We ran PBEsol+DMFT on Ag2NiO2 (space group R-3m, #166) and found that its Sommerfeld coefficient is 45.515 mJ/(mol K²). In the lab, Ag2NiO2 (C2/m) shows a Sommerfeld coefficient of 18.8 mJ/(mol K²) (below 11 K, by heat-relaxation calorimetry, on a powder).
We ran PBEsol+DMFT on Ti2Cu3 (space group P4/nmm, #129) (biaxial ε_∥ = +1.2%, (001) plane) and found that its Sommerfeld coefficient is 13.105 mJ/(mol K²).
We ran PBEsol+DMFT on HfRh2Ga (space group I4/mmm, #139) and found that its Sommerfeld coefficient is 2.508 mJ/(mol K²).
When TiCu2Ga (space group P4/mmm, #123) is calculated with PBEsol+DMFT, the Sommerfeld coefficient is 11.948 mJ/(mol K²).
When Ru5Ir2Ni (space group R-3m) is calculated with PBEsol+DMFT, the Sommerfeld coefficient is 37.656 mJ/(mol K²).
When CoNi2B (space group Cmcm, #63) is calculated with PBEsol+DMFT, the Sommerfeld coefficient is 22.040 mJ/(mol K²).
We ran PBEsol+DMFT on a Zr3Mn2Au(110) slab (space group P4/mmm, #123) (slab thickness = 6.7 Å) and found that its Sommerfeld coefficient is 70.20 mJ/(mol K²).
We ran PBEsol+DMFT on Sc2Co3Ir3B4 (space group P6/mmm, #191) (1/1 superlattice) and found that its Sommerfeld coefficient is 28.16 mJ/(mol K²).
When LiNbCoAl (space group P4_2/mmc, #131) is calculated with PBEsol+DMFT, the Sommerfeld coefficient is 10.660 mJ/(mol K²).
We ran PBEsol+DMFT on PdNi4In (space group P-6m2, #187) and found that its Sommerfeld coefficient is 60.30 mJ/(mol K²).
We ran PBEsol+DMFT on a (10-10) film of MgIr2Sn2 (about 12 Å thick (on the ordered crystal's own axes), with Co for the outermost Ir) and found that its Sommerfeld coefficient is 11.765 mJ/(mol K²).
We ran PBEsol+DMFT on RuPtNi4 (space group C2/m, #12) and found that its Sommerfeld coefficient is 37.980 mJ/(mol K²).
When ZrRuCoGe (space group P-43m, #215) is calculated with PBEsol+DMFT, the Sommerfeld coefficient is 15.328 mJ/(mol K²).
When Pd3Au (space group I4/mmm, #139) (biaxial ε_∥ = -1.5%, (100) plane) is calculated with PBEsol+DMFT, the Sommerfeld coefficient is 16.208 mJ/(mol K²).
When Ti3Pd2PtIn3 (space group P-62m) (+2.4% uniaxial strain along [0001]) is calculated with PBEsol+DMFT, the Sommerfeld coefficient is 27.936 mJ/(mol K²).
We ran PBEsol+DMFT on CuFeP2 (space group P2_1/m, #11) and found that its Sommerfeld coefficient is 4.880 mJ/(mol K²).
We ran PBEsol+DMFT on Nb4C5 (space group I4/m, #87) and found that its Sommerfeld coefficient is 7.947 mJ/(mol K²).
We ran PBEsol+DMFT on Ba2CoAuN (space group P4/mmm, #123) (4.5 GPa) and found that its Sommerfeld coefficient is 10.055 mJ/(mol K²).
We ran PBEsol+DMFT on Ti4WCu3 (space group P4/mmm, #123) (biaxial ε_∥ = -4.5%, (100) plane) and found that its Sommerfeld coefficient is 36.152 mJ/(mol K²).
When Ti3CAs (space group Cmcm, #63) is calculated with PBEsol+DMFT, the Sommerfeld coefficient is 5.940 mJ/(mol K²).
We ran PBEsol+DMFT on PdNi3 (space group R-3m, #166) and found that its Sommerfeld coefficient is 96.72 mJ/(mol K²).
When VZr3S7Se (space group P3m1, #156) is calculated with PBEsol+DMFT, the Sommerfeld coefficient is 67.80 mJ/(mol K²).
We ran PBEsol+DMFT on Pd2PtSe6 (space group R-3, #148) and found that its Sommerfeld coefficient is 9.207 mJ/(mol K²).
When a CuAsO4(100) slab (space group I4_1md, #109) (slab thickness = 9.5 Å) is calculated with PBEsol+DMFT, the Sommerfeld coefficient is 9.876 mJ/(mol K²).